First-principles data

## Re₃SnAs₆ (space group Cmce, #64)
hybrid DFT (HSE06) results
calculated Eg^dir: 1.29 eV

## TlBiS2 (space group R-3m)
DFT-PBEsol results
cell volume per atom: 26 Å3/atom
experiment: volume 26.59 Å³/atom (295 K, diffraction)

## SnHgS₂ (space group P-4m2, #115)
DFT-PBEsol results
remark: without LO-TO splitting
highest optical phonon frequency at Γ: 244 1/cm

## hexagonal VB₂, at 5 GPa
PET-OMAD-S (machine-learned potential) results
cell volume per atom: 8 Å3/atom
experiment: VB2 (P6/mmm) at ambient pressure: volume 7.82 Å³/atom (diffraction)

## Li₄Zn₅Si₃ (space group P-6m2, #187)
r2SCAN+rVV10 results
photon-energy span of the hyperbolic band: 0.00 eV
chroma C*: 3
L* value: 82
redness (a*): -3
CIELAB yellow-blue coordinate b*: -2
lowest of the three principal plasma energies: 3.53 eV

## rocksalt LiI, at 2 GPa
DFT-PBEsol results
remark: without LO-TO splitting
highest optical phonon frequency at Γ: 204 1/cm
experiment: LiI (Fm-3m): highest zone-centre phonon 144 cm⁻¹ (film, far-infrared transmission)

## Co2UO6 (space group P-31m)
hybrid DFT (HSE06) results
calculated band-gap energy: 2.5 eV

## KVO3 (space group Pbcm)
DFT (r2SCAN) results
crystal density: 2.93 g/cm3
energy above the convex hull of competing phases: -19 meV per atom
cohesive energy of the solid: 5.35 eV/atom
experiment: density 2.9 g/cm³ (orthorhombic, directly measured)

## PaAu2Tl (space group Fm-3m)
DFT (r2SCAN) results
crystal density: 15.71 g/cm3
energy above the convex hull of competing phases: 138 meV per atom
cohesive energy of the solid: 4.13 eV/atom
D(EF): 0.59 per eV per atom

## LiAlO₂ (space group P6₃mc, #186)
DFT (r2SCAN) results
crystal density: 3.38 g/cm3
cohesive energy of the solid: 5.64 eV/atom
experiment: LiAlO2 (γ, P41212): density 2.55 g/cm³

## MgIn₂Te₄ (space group I-42m, #121), start: r²SCAN
GW (G0W0@r2SCAN) results
calculated band-gap energy: 1.9 eV

## HfSi3C4 (space group R3m)
PET-OMAD-S+D3(BJ) (machine-learned potential) results
remark: doubtful: the cell is unstable against strain in DFT
stiffness matrix element C11: 364.2 GPa
stiffness matrix element C12: 122.4 GPa
stiffness matrix element C13: 80.74 GPa
stiffness matrix element C33: 435.9 GPa
stiffness matrix element C44: -64.41 GPa

## CeSi₂ (space group I4₁/amd, #141)
DFT (r2SCAN) results
minimum directional plasma frequency: 4.31 eV
largest principal plasma frequency: 4.57 eV
root-mean-square Fermi speed ⟨v_F²⟩^(1/2): 4.71 10⁵ m/s
resistivity × mean free path (ρλ): 13.2 10⁻¹⁶ Ω m²
resistivity × electron MFP, best axis: 12.4 10⁻¹⁶ Ω m²
product of bulk resistivity and mean free path along the least favourable axis: 13.7 10⁻¹⁶ Ω m²

## ZrSi₂ (space group I4/mmm, #139)
DFT-PBEsol results
remark: doubtful: it includes the strain energy of another functional's geometry
total-energy difference E − E_Cmcm: 266.4 meV per atom

## TiW₂ (space group P-3m1, #164)
DFT (r2SCAN) results
ρ × λ (directional average): 7.203 10⁻¹⁶ Ω m²
basal-plane ρλ: 7.014 10⁻¹⁶ Ω m²
ρλ along the c-axis: 7.614 10⁻¹⁶ Ω m²
ν (Hill average): 0.337
polycrystalline longitudinal sound velocity: 4.963 km/s
aggregate shear-wave velocity VS: 2.463 km/s

## BeCN₂ (space group Cmc2₁, #36), NSP calculation
DFT (r2SCAN) results
calculated Eg^dir: 2.54 eV

## K₃NiSiO₅ (space group Pc, #7)
DFT (r2SCAN) results
remark: the magnetic order is undecided
largest site-resolved magnetic moment: 0.66 Bohr magnetons
magnetisation μ0M: 0.07 T
ferromagnetic stabilization energy relative to the lowest competing magnetic order: 0.0 meV per magnetic atom

## MgNH (space group P4/nmm, #129)
hybrid DFT (HSE06) results
calculated Eg^dir: 3.16 eV

## wurtzite ZnTe (space group P6₃mc, #186), at 6 GPa
DFT (LDA) results
calculated minimum vertical band gap: 1.583 eV
experiment: ZnTe (P63mc): band gap 2.3 eV (nanostructure, micro-photoluminescence of single nanowires at room temperature)

## NaZnSb (space group P4/nmm, #129), biaxially strained by +2% in the (001) plane
DFT (r2SCAN) results
DOS within ~0.2 eV of EF: 0.086 states/eV per atom
isotropically averaged Drude plasma energy: 1.570 eV
intraband plasma frequency ωp (E ∥ ab): 1.876 eV
c-axis Drude plasma frequency: 0.595 eV
ρ × λ (directional average): 100.1 10⁻¹⁶ Ω m²
basal-plane ρλ: 74.43 10⁻¹⁶ Ω m²

## TlNp₂O₆ (space group P4/nmm, #129)
DFT (r2SCAN) results
net magnetization: 0.0 Bohr magnetons per atom

## TiPtBe (space group Pnma, #62)
DFT (r2SCAN) results
crystal density: 10.25 g/cm3
energy above the convex hull of competing phases: 54 meV per atom
cohesive energy of the solid: 5.49 eV/atom
D(EF): 0.60 per eV per atom

## 2H-SnS2 (space group P-3m1), sheet, 3 layers
PBE+D3(BJ) results
cleaving energy: 0.3 J/m2

## SbPO₄ (space group P2₁/m, #11)
hybrid DFT (HSE06) results
calculated Eg^dir: 5.62 eV